DFT results

Formula; Space group; Case; observed; Functional; Remark; Result
BaFe2(PO4)2; P3121; -; BaFe2(PO4)2 (R-3): ordered moment = 5 μB (for Fe, powder neutron diffraction); HSE06; -; sizes of the largest moments within atomic spheres (Fe) 3.31 μB
PbAgLu; No. 189; -; -; r²SCAN; -; "elastic constant (C11) 117 GPa; elastic constant (C12) 48.4 GPa; elastic constant (C13) 62.1 GPa; elastic constant (C33) 114 GPa; elastic constant (C44) 41.2 GPa"
β-GaO(OH); Pmn21; -; GaO(OH) (orthorhombic, Pnma): density = 5.23 g/cm³ (298 K); r²SCAN; -; "density 5.39 g/cm³; energy above competing phases 14 meV/atom; cohesive energy 4.39 eV/atom"
Cs2Rb3TlI6; C2/m; -; -; r²SCAN+rVV10; -; "mean Bader basin volume (Cs) 41.1 Å³; mean Bader basin volume (Rb) 31.0 Å³; mean Bader basin volume (Tl) 36.9 Å³; mean Bader basin volume (I) 62.2 Å³"
SnCs₂Cl₂I₂; No. 139; +0.8% (100) biaxial strain; unstrained SnCs2Cl2I2 (I4/mmm): optical gap = 2.62 eV (powder, diffuse reflectance); r²SCAN; -; calculated smallest direct gap 1.778 eV
I4/mmm TiAl3(001) on I-42d AgInTe2(110); -; -; -; r²SCAN+rVV10; -; "shortest distance across 2.67 Å; interface dipole -0.176 eV"
K2GaNpCl6; R3; -; -; r²SCAN+rVV10; -; "sizes of spin moments (with spin-orbit coupling, Np) 3.54 μB; net spin moment (with spin-orbit coupling) 3.88 μB per formula unit"
Sc3HfIr4; I4/mmm; -; -; r²SCAN; -; states at the Fermi level 0.50 per eV per atom
Ni₂V₂O₇ (nickel pyrovanadate); No. 14; -; -; r²SCAN; -; formation energy -2.09 eV/atom
SnGeAsP; No. 156; -; -; r²SCAN+rVV10; -; "interband onset 0.82 eV; sunlight absorbed by an opaque piece 48 %; daylight through a 10 nm film 16 %; width of hyperbolic range 0.00 eV; mean interband ε2 from 800 to 2500 nm 9.3"
CrLu₂SbO₇; No. 74; temperature: 300; -; r²SCAN+U; -; "share of the heat-carrying phonons' scattering that is by four-phonon collisions at 300 K by the Boltzmann equation in r2SCAN+U 18.1 %; free path beyond which half of the heat is carried at 300 K by the Boltzmann equation in r2SCAN+U 10.1 nm"
PaAcSr₂O₆; No. 14; -; -; r²SCAN shifted to the HSE06 gap + spin-orbit coupling; -; "refractive index at 589 nm (nearly perpendicular to the ab plane) 1.90; refractive index at 589 nm (along b) 1.91; refractive index at 589 nm (at 6° from a) 1.92"
MgSrSe₂; No. 166; at T = 300 K; -; r²SCAN+rVV10; -; "median free path (heat carriers) 11 nm; median speed (heat carriers) 2.2 km/s; median lifetime (heat carriers) 5.2 ps"
wolframite-type MgWO4; P2/c; -; -; G0W0@r²SCAN; -; calculated excess of the least direct gap over the band gap by G0W0, before the exciton 0.04 eV
Sr₂Sb₂O₂Se₃; No. 12; Sn dopant on a Sb site (Sn_Sb), defect formation energy minimized over growth conditions; -; r²SCAN with HSE06 band edges; By its imaginary polar vibration the perfect crystal would distort at 0 K, and these numbers are for the undistorted form; "formation energy with Fermi level at valence band top (charge 0) 0.65 eV; formation energy with Fermi level at valence band top (charge -1) 0.65 eV"
wurtzite ZnO; P63mc; -; electron mass = 0.27 m_e (mean value); r²SCAN; -; electron effective mass 0.21 m_e
(110)-oriented PtRh₂Ir surface; No. 123; 9.6-Å-thick slab; -; r²SCAN; -; "mean distance to the nearest neighbour 2.633 Å; distance between the film's outermost nuclei 7.604 Å; shortest distance between two atoms 2.586 Å"
Pt (platinum); No. 139; -; Pt (Fm-3m): band gap = 0 eV (a metal, no gap); HSE06; -; calculated band gap 0.00 eV
Ga₁₂RuY₄; No. 229; -; -; r²SCAN; -; "elastic constant (C11) 159 GPa; elastic constant (C12) 54.1 GPa; elastic constant (C44) 48.2 GPa"
RuCrMo₂N₄; No. 164; C dopant on a N site (C_N) (next to 3 Mo and 3 Ru), substituted fraction x = 1/16; -; PBEsol+DMFT; -; "largest lasting moment of a d shell in the paramagnet 1.691 μB; largest instantaneous moment of a d shell 2.406 μB"
AlN (aluminum nitride); No. 225; [001] axis strained uniaxially by -0.75%; unstrained AlN (P63mc): volume = 10.43 Å³/atom (diffraction); MEAM (force field); -; volume 8.5 Å³/atom
(213̄1)-oriented Pd₂Li₆Si surface; No. 166; -; -; r²SCAN; -; surface energy 0.86 J/m2
AlAgGe₂O₆; No. 15; at T = 300 K; -; r²SCAN; -; "lattice thermal conductivity (a) 1.6 W/(m K); lattice thermal conductivity (b) 1.2 W/(m K); lattice thermal conductivity (c) 1.8 W/(m K)"
CsSbTe2; R-3m; -; -; M06-SX; -; calculated band gap 1.30 eV
PtNi₂Sc; No. 123; -; -; r²SCAN; -; "plasma frequency 4.06 eV; rms Fermi velocity 3.82 ×10⁵ m/s; resistivity times mean free path 14.1 ×10⁻¹⁶ Ω m²; lowest plasma frequency 3.96 eV; highest plasma frequency 4.26 eV; resistivity times mean free path along best axis 12.3 ×10⁻¹⁶ Ω m²"
CaFeVP₄O₁₄; No. 1; -; -; r²SCAN+U; -; "hole mass (at 3° from a) 6.3 m_e; hole mass (at 13° from [1−1−1]) 32 m_e"
(201)-oriented Ti₃Ba₂O₈ surface; No. 100; -; -; r²SCAN; -; surface energy 0.63 J/m2
ScMg2Au8; C2/m; -; -; r²SCAN; -; "mean Bader charge (Sc) 1.72 e; mean Bader charge (Mg) 1.64 e; mean Bader charge (Au) -0.62 e"
Rh₁₂Zr₄P; No. 229; -; -; r²SCAN; -; "permittivity at 633 nm (ε1) 16; permittivity at 633 nm (ε2) 27"
VTi₂Te₆; No. 12; -; -; r²SCAN+rVV10; -; "shear modulus 20.0 GPa; Young's modulus 50.0 GPa; Poisson ratio 0.25; density 6.27 g/cm³; hydrostatic bulk modulus 31.0 GPa; universal anisotropy index 1.3"
SnCs; No. 218; -; -; r²SCAN shifted to the HSE06 gap; -; "direct absorption at 589 nm 17 per μm; efficiency of an ideal solar cell 0.5 μm thick by direct absorption 29.9 %"
AgSb₆Te₁₀; No. 166; -; -; r²SCAN+rVV10; -; "plasma frequency 1.50 eV; rms Fermi velocity 2.97 ×10⁵ m/s; resistivity times mean free path 72.4 ×10⁻¹⁶ Ω m²; lowest plasma frequency 0.81 eV; highest plasma frequency 1.74 eV; resistivity times mean free path along best axis 54.5 ×10⁻¹⁶ Ω m²"